DFT results

Crystal; Symmetry; Case; experiment; Functional; Remark; Result
(11-21) hexagonal Sm2Zn6Ge3 surface; P-62m; terminated by 4 Zn over Zn; -; r²SCAN; -; work function 3.9 eV
rhombohedral ordered CdS0.25Se0.75; R3m; +2% (0001) biaxial strain; -; PET-OMat-S (machine-learned potential); -; "energy relative to the unstrained cell 5.896 meV/atom; mean in-plane stress, positive in tension 1.591 GPa"
tetragonal CuGaGeTe4; I-4; -; -; r2SCAN+rVV10; -; "shear modulus 24.1 GPa; Young's modulus 60.1 GPa; Poisson ratio 0.25; density 5.87 g/cm³; hydrostatic bulk modulus 39.6 GPa; universal anisotropy index 0.63"
amorphous Hf52Sc24Si17Al7 oxynitride with 50% N; -; -; -; r2SCAN+rVV10; a learned potential made the glass; "harmonic heat capacity (100 K) 0.131 J/(g K); harmonic heat capacity (150 K) 0.199 J/(g K); harmonic heat capacity (200 K) 0.256 J/(g K); harmonic heat capacity (250 K) 0.300 J/(g K); harmonic heat capacity (300 K) 0.333 J/(g K); harmonic heat capacity (400 K) 0.378 J/(g K)"
cubic Zr6Ir7Al16; Fm-3m; -; -; r²SCAN; -; "states at Fermi level with spin-orbit coupling 0.35 per eV per atom; cohesive energy with spin-orbit coupling 5.62 eV/atom"
CsTmZnTe3; Cmcm; Cs vacancy; -; DD-RSH-CAM; 4f levels left out; "transition level above valence band (0/-1) 0.05 eV; transition level below conduction band (0/-1) 2.41 eV"
hexagonal Hf2Fe12P7; P-6; -; -; r²SCAN; -; density 8.48 g/cm³
monoclinic Pb3ZrTiSnO9; Cm; -; -; r²SCAN; doubtful; mean electron mass 0.65 electron masses
cubic EuPtGe; P2_13; -; volume 23.43 Å³/atom (diffraction); r²SCAN; -; volume 23 Å³ per atom
Gd6NiTe2; P-62m; -; -; r2SCAN+rVV10; -; "electrons per atom (filled shells, Te 5s) 1.6; band centre from the Fermi level (filled shells, Te 5s) -12.70 eV; electrons per atom (filled shells, Te 5p) 4.3; band centre from the Fermi level (filled shells, Te 5p) -4.51 eV"
tetragonal Na2RaSnSe4; I-42m; -; -; r²SCAN; -; mean electron mass 0.28 electron masses
monoclinic NiBi2; C2/m; -; -; r2SCAN+rVV10; -; states at Fermi level with spin-orbit coupling 0.46 per eV per atom
tetragonal Rh2NbGe; I4/mmm; -; -; r²SCAN; -; "elastic constant (C11) 280 GPa; elastic constant (C12) 239 GPa; elastic constant (C13) 176 GPa; elastic constant (C33) 356 GPa; elastic constant (C44) 69.7 GPa; elastic constant (C66) 110 GPa"
orthorhombic calcium orthovanadate (Ca3V2O8); Cmce; -; -; HSE; -; "highest vibration at Γ, without the longitudinal shift, in HSE06 907 cm⁻¹; scattering efficiency of the strongest Raman line above 50 cm⁻¹ in HSE06 117.4 10⁻⁹ per cm and steradian; scattering efficiency of all the Raman lines above 50 cm⁻¹, longitudinal ones aside, in HSE06 408.1 10⁻⁹ per cm and steradian; share of the strongest Raman line in the spectrum's area, in HSE06 29 %"
hexagonal MgGa9Al2; P6/mmm; -; -; r²SCAN; -; resistivity times mean free path along worst axis 8.65 ×10⁻¹⁶ Ω m²
hexagonal CaMg2Cu9; P6_3/mmc; -; -; r²SCAN; -; "field gradient Vzz (Ca) 1.69 ×10²¹ V/m²; field gradient's asymmetry (Ca) 0.00; quadrupole coupling size (Ca) 1.67 MHz; highest NQR line (Ca) 0.357 MHz; field gradient Vzz (Mg) 0.12 ×10²¹ V/m²; field gradient's asymmetry (Mg) 0.00"
hexagonal ScPdNiGa; P6_3mc; -; -; GGA-PBEsol; -; density of states within about 0.2 eV of the Fermi level 0.674 states/eV per atom
CrBO3; R-3c; -; volume 8.59 Å³/atom (diffraction); r²SCAN; -; volume 9 Å³ per atom
3C-silicon carbide; -; temperature: 300, grain: 20; thermal conductivity 5 W/(cm K) (3C, 298 K); Boltzmann equation in r2SCAN; -; "mean lattice thermal conductivity at 300 K by the Boltzmann equation in r2SCAN 491.70 W/(m K); lattice thermal conductivity in its worst direction at 300 K by the Boltzmann equation in r2SCAN 491.70 W/(m K); ratio of the best direction's lattice thermal conductivity to the worst's at 300 K by the Boltzmann equation in r2SCAN 1.00; mean width of the phonons, as a share of their frequency, at 300 K by the Boltzmann equation in r2SCAN 0.13 %; share of the lattice thermal conductivity that is tunnelling between modes at 300 K by the Boltzmann equation in r2SCAN 0.66 %; mean lattice thermal conductivity in r2SCAN at 300 K in grains of 20 nm 37.5 W/(m K)"
orthorhombic Ca5GeSb2; Pnma; -; -; r2SCAN+rVV10; -; volume 30 Å³ per atom
TaVMoRu; F-43m; -; -; GGA-PBEsol; -; "density of states within about 0.2 eV of the Fermi level 0.513 states/eV per atom; shear modulus (Hill average) 118.8 GPa; Young's modulus (Hill average) 309.4 GPa; elastic constant C11 483.2 GPa; elastic constant C12 149.3 GPa; elastic constant C44 94.33 GPa"
(010) monoclinic MgSbSe2I surface; C2/m; slab thickness = 4.0 Å; -; r²SCAN; -; surface electron affinity 3.9 eV
CsCl-type lead sulfide; -; under 6 GPa pressure; -; PBEsol+D3; -; mean Fermi velocity 6.146 10⁵ m/s
tetragonal ordered Ba0.75Ca0.25Ag; P4/mmm; -; -; r²SCAN; -; "reflectance (450 nm) 48 %; reflectance (550 nm) 42 %; reflectance (633 nm) 34 %; reflectance (650 nm) 35 %"
tetragonal Pt9GaSn2; P4/mmm; -; -; r²SCAN; -; mean interband ε2 from 800 to 2500 nm 23
PdGeS3; C2/m; Pd vacancy; -; r2SCAN+rVV10 with HSE06 band edges; -; "zero phonon line (electron capture at charge 0) 1.41 eV; relaxation energy (electron capture at charge 0) 0.98 eV; mean phonon energy (electron capture at charge 0) 28 meV; lower bound on the Huang Rhys factor (electron capture at charge 0) 35.3; classical barrier to nonradiative capture (electron capture at charge 0) 0.05 eV"
BaCa(BO3)F; Cm; -; -; r²SCAN; -; "elastic constant (C11) 124 GPa; elastic constant (C12) 55.0 GPa; elastic constant (C13) 49.3 GPa; elastic constant (C22) 154 GPa; elastic constant (C23) 45.6 GPa; elastic constant (C33) 128 GPa"
cubic Ti3Pt; Pm-3n; strained +4.5% in shear between [001] and [110]; -; PET-OMat-S (machine-learned potential); -; lowest optical phonon at the zone centre (negative if imaginary) 110.3 cm⁻¹
RbFeF4; Pbcm; -; -; r2SCAN+U; -; "energy above hull 0.0 meV/atom; density 3.93 g/cm³"
Mg5Se2Te3; I-4m2; -; -; LDA; -; mean electron mass 0.17 electron masses
orthorhombic rubidium trisulfide (Rb2S3); Cmc2_1; at 300 kelvin; -; r2SCAN+rVV10; -; "lattice thermal conductivity (a) 0.90 W/(m K); lattice thermal conductivity (b) 0.99 W/(m K); lattice thermal conductivity (c) 0.76 W/(m K)"
rhombohedral CaLa2Co9; R-3m; -; -; r²SCAN; -; "field gradient Vzz (Ca) 3.72 ×10²¹ V/m²; field gradient's asymmetry (Ca) 0.00; quadrupole coupling size (Ca) 3.67 MHz; highest NQR line (Ca) 0.787 MHz; field gradient Vzz (La) -7.57 ×10²¹ V/m²; field gradient's asymmetry (La) 0.00"